Simulation summary

rhombohedral K₂HgGeCl₆ (R3, #146) by r²SCAN+rVV10 → E_f -1.4 eV/atom
CaAl4O7 (C2/c) by r2SCAN → K_0 124 GPa [measured: bulk modulus = 123 GPa (single crystal, high-pressure synchrotron single-crystal X-ray diffraction)]
kermesite (antimony oxysulfide) (P1̄, #2), nitrogen replacing oxygen, Wyckoff site 2i, x = 0.07, y = 0.91, z = 0.07 by r²SCAN+rVV10 with HSE06 band edges → (+3/+2) charge transition level below the CBM 1.68 eV, (0/-1) charge transition level above the VBM 0.52 eV, (0/-1) charge transition level below the CBM 1.44 eV
cubic intermetallic MnFeNiGa (F4̄3m, #216), P = 2.5 GPa by PBEsol (remark: without LO-TO splitting) → highest phonon wavenumber at q = 0 (without LO–TO splitting) 268 cm-1